Calculated properties

Q: What does r2SCAN give for lithium iron phosphate (LiFePO₄) in Cmcm, orthorhombic?
A: The largest spin moment on one atom is 3.533 μB.
Experimentally, LiFePO4 (olivine, Pnma) has an ordered moment of 3.8 μB (for Fe, neutron diffraction).

Q: What does r2SCAN+D4 give for CuC₂N₂Se₂ in P1̄, triclinic?
A: The largest spin moment on one atom is 0.495 μB.

Q: What does HSE06 give for the (101) facet of manganese iron fluoride (MnFe₂F₈) in I4̄2m, tetragonal (film thickness 8.7 Å) (remark: not the ground state; doubtful: the result may have an error that comes from the set-up or the analysis)?
A: The largest spin moment on one atom is 4.402 μB.

Q: What does r2SCAN+rVV10 give for cubic perovskite thallium manganese chloride?
A: The largest spin moment on one atom is 4.513 μB.
As measured, TlMnCl3 (phase not stated) has an ordered moment of 4.7 μB (for Mn, 4.2 K, neutron diffraction).

Q: What does r2SCAN give for Fe at the Nb position in tantalum niobium oxide (Ta₂NbO₆) in P4₂/mnm, tetragonal (1 in every 4 substituted)?
A: The largest spin moment on one atom is 3.477 μB.

Q: What does optB86b-vdW give for C₁₂H₁₁Cl₃CoN₆ in P1̄, triclinic (under 2 GPa)?
A: The largest spin moment on one atom is 2.395 μB.

Task: estimate the r2SCAN result for Mn2As2O7 in C2/m (remark: not the ground state).
Answer: largest spin moment on one atom 4.386 μB

Task: estimate the HSE06 result for FeBaSbO₆ in P312, trigonal (in the BaRuSbO₆ lattice).
Answer: largest spin moment on one atom 3.005 μB and median energy of the optical transitions 5.800 eV

Task: estimate the PBEsol result for Co2PdCu2 in C2/m (spins up-up-down).
Answer: largest spin moment on one atom 1.511 μB, density of states within about 0.4 eV of the Fermi level 1.180 states/eV per atom and spin polarisation near the Fermi level -9.73 %

Task: estimate the HSE06 result for magnesium vanadium oxide (Mg₂VO₃) in Immm, orthorhombic (uniaxial strain ε = -1% along [010]).
Answer: largest spin moment on one atom 2.581 μB, energy relative to the unstrained cell 1.048 meV/atom and uniaxial stress, positive in tension -3.386 GPa

Task: estimate the r2SCAN result for copper rhodium fluoride (CuRhF₆) in R3̄, rhombohedral.
Answer: largest spin moment on one atom 0.934 μB

Q: What does AK13 give for scandium chromite (ScCrO₃) in Pnma, orthorhombic (remark: not the ground state)?
A: The largest spin moment on one atom is 2.902 μB.
Experiment gives it an ordered moment of 2.7 μB (for Cr, at 1.5 K, by neutron diffraction, on a powder).

Task: estimate the r2SCAN result for Mn₃MgSe₃Te in P3m1, trigonal (remark: not the ground state).
Answer: largest spin moment on one atom 4.561 μB

Task: estimate the SOGGA11 result for CuB₂SnO₆ in P1̄, triclinic.
Answer: largest spin moment on one atom 0.677 μB

Q: What does HSE06+D3(BJ) give for VMoS₂Se₂ in P3m1, trigonal (under 2 GPa)?
A: The largest spin moment on one atom is 1.044 μB.

Task: estimate the HSE06 result for AgMnZnAsTe4 in I-4 (on the lattice of AgLiMnAsTe4).
Answer: largest spin moment on one atom 4.453 μB

Q: What does HSE06 give for NaCrHfTe4 in Cm (spins alternating (110) planes)?
A: The largest spin moment on one atom is 3.408 μB.

Q: What does HSE06 give for rubidium manganese iodide (Rb₂MnI₆) in Fm3̄m, cubic?
A: The largest spin moment on one atom is 4.046 μB.

Q: What does SCAN give for nickel zirconium tin oxide (Ni₂ZrSnO₆) in R3, rhombohedral (ferromagnetic order)?
A: The largest spin moment on one atom is 1.680 μB.

Task: estimate the PBEsol result for gadolinium pyrosilicate (Gd₂Si₂O₇) in C2/m, monoclinic (under 5 GPa).
Answer: largest spin moment on one atom 6.850 μB

Task: estimate the B3LYP result for P at the Mg position (site 1 of 2) in β-magnesium molybdate (doped with 25% phosphorus) (remark: doubtful: differences from other cells or methods may come from unequal k-meshes, smearings or other settings).
Answer: largest spin moment on one atom 0.451 μB

Task: estimate the PBEsol result for copper molybdenum fluoride (CuMoF₆) in R3̄, rhombohedral (remark: doubtful: the result may have an error that comes from the set-up or the analysis).
Answer: largest spin moment on one atom 0.694 μB

Q: What does HSE06 give for calcium rhenium fluoride (CaReF₆) in R3̄, rhombohedral (biaxial ε∥ = -2%, (112̄0) plane)?
A: The largest spin moment on one atom is 1.804 μB, the energy relative to the unstrained cell is 2.034 meV/atom and the mean in-plane stress, positive in tension is -0.895 GPa.

Q: What does PBE give for the Y-Cr-Ga compound YCr₃Ga₂ in P6/mmm, hexagonal?
A: The largest spin moment on one atom is 2.500 μB.